Computed values

- BiSbSTe<sub>2</sub> in R3m, #160, free-standing 2D crystal, 1 layer thick: PET-OMat-S+D3(BJ) (machine-learned potential) cleavage energy 0.4 J/m2
- MgLi<sub>2</sub>GeS<sub>4</sub> in P-42m, #111, gap: own, wavelength: 589, thickness: 500: r2SCAN with independent particles and r2SCAN's gap, at 589 nm refractive index n at 589 nm (below the direct band gap) 1.95, birefringence Δn at 589 nm for a photon energy below the direct gap 0.054
- Ga<sub>3</sub>LiO<sub>2</sub>F<sub>6</sub> in P-3m1, #164: DFT-r2SCAN formation enthalpy -2.7 eV per atom
- RuSeS in P2<sub>1</sub>3, #198: r2SCAN, of the electrons alone index of refraction 3.940, n<sub>max</sub> − n<sub>min</sub> 0.000
- BaCs<sub>2</sub>H<sub>4</sub> in P4<sub>2</sub>/ncm, #138: DD-r2SCANH with spin-orbit coupling calculated bandgap energy 4.9 eV
- tungsten diboride in R-3m, #166: rev-vdW-DF2 calculated bandgap energy 0.0 eV [lab value: WB2 (P63/mmc): band gap 0 eV (metallic, no gap)]
- MoSnS<sub>2</sub>Se<sub>2</sub> in Cm, #8, free-standing 2D crystal, 1 layer thick: PBE+D3(BJ) formation enthalpy -0.3 eV per atom
- LiKTe in P4/nmm, #129: DFT-HSE06 calculated smallest direct gap 3.28 eV, calculated SOC-corrected band gap 3.01 eV
- Mo6IrSi in Pm-3, wavelength: 633, thickness: 10: DFT-r2SCAN lowest principal plasma energy 3.80 eV, optical reflectivity at a wavelength of 633 nm 67 %, quasi-static Q<sub>LSPR</sub> (−ε<sub>1</sub>/ε<sub>2</sub>) at 633 nm 0.04, CIELAB lightness 85, redness (a*) 0.00, CIE b* 2
- Ca2TiO4 in Pnma: DFT-r2SCAN mass density 3.08 g/cc, cohesive energy 6.27 eV per atom
- zinc-blende boron nitride, +1% (001) biaxial strain: mBJ calculated min. direct gap 10.10 eV [lab value: BN (hexagonal (layered), P63/mmc): smallest direct gap 6.42 eV (film, 300 K, photocurrent excitation spectroscopy)]
- YCaRbF<sub>6</sub> in P-6, #174: DFT-HSE06 calculated bandgap energy 9.4 eV
- MnBi2Te4 in R-3m, sheet, 2 layers: PBE+D3(BJ) cleavage energy 0.4 J/m2
- ErPt2B2C in I4/mmm, no. 139: anisotropic Eliashberg theory in PBEsol superconducting transition temperature from anisotropic Eliashberg theory 17.0 K
- thallium lead triiodide in Cmcm, #63: DFT-PBEsol (remark: doubtful) m<sub>h</sub>* (harmonic average over directions) 0.636 m0
- YCaTe<sub>2</sub> in P4/mmm, #123: DFT-r2SCAN bulk resistivity at room temperature 33 μΩ cm